Simulation summary

As3O2S3 (I4/mmm) / SevenNet-0+D3(BJ) (machine-learned potential) (remark: without LO-TO splitting) / highest zone-center phonon frequency 500 cm⁻¹
Al2Se3TeZn (P1) / r²SCAN+rVV10 (remark: without LO-TO splitting) / highest zone-center phonon frequency 371 cm⁻¹
Au8Pd3 (C2/m) / SevenNet-0 (machine-learned potential) (remark: without LO-TO splitting) / highest zone-center phonon frequency 126 cm⁻¹
BLi3N2 (P2_1/c) / r2SCAN (remark: without LO-TO splitting) / highest zone-center phonon frequency 1770 cm⁻¹
PrRbS2 (R-3m) / r²SCAN+rVV10 (remark: without LO-TO splitting) / highest zone-center phonon frequency 259 cm⁻¹
SnPtS2Se2 (C2/m), +1.6% uniaxial strain along [001] / PET-MAD-S 1.6+D3(BJ) (machine-learned potential) (remark: without LO-TO splitting) / highest zone-center phonon frequency 320 cm⁻¹
BaMn3O4 (Cmmm) / PET-OMat-S (machine-learned potential) (remark: without LO-TO splitting) / highest zone-center phonon frequency 532 cm⁻¹
smithsonite (CO3Zn) / r2SCAN (remark: without LO-TO splitting) / highest zone-center phonon frequency 1417 cm⁻¹ [lab value: highest zone-centre phonon = 1408 cm⁻¹ (powder, Raman)]
AgBiW2O8 (I-4) / r2SCAN (remark: without LO-TO splitting) / highest zone-center phonon frequency 906 cm⁻¹
Br2Cl4Rb2Te (I4/mmm) / PBEsol (remark: without LO-TO splitting) / highest zone-center phonon frequency 272 cm⁻¹
Mn2PdTi3 (P4/mmm) / HSE06 (remark: without LO-TO splitting) / highest zone-center phonon frequency 386 cm⁻¹
Ag2BaBr8 (I422), ε = +2% along [110], all other strain components zero / PET-MAD-S 1.6 (machine-learned potential) (remark: doubtful: it relaxed to a cell whose proportions differ from the given one's by over 8%; without LO-TO splitting) / highest zone-center phonon frequency 247 cm⁻¹
FeIrSi2Y (I-4m2) / HSE06 (remark: without LO-TO splitting) / highest zone-center phonon frequency 441 cm⁻¹
InCuSe2 (R-3m), on the lattice of YCuSe2 / r2SCAN (remark: without LO-TO splitting) / highest zone-center phonon frequency 280 cm⁻¹ [lab value: unstrained InCuSe2 (I-42d): highest zone-centre phonon = 212 cm⁻¹ (unpolarised far-infrared reflectivity)]
MgCd2ZnTe4 (Pmm2) / PBEsol (remark: without LO-TO splitting) / highest zone-center phonon frequency 250 cm⁻¹
Cu3Au-type MnNi3, +1.6% isotropic strain within the (001) plane / r2SCAN (remark: without LO-TO splitting) / highest zone-center phonon frequency 295 cm⁻¹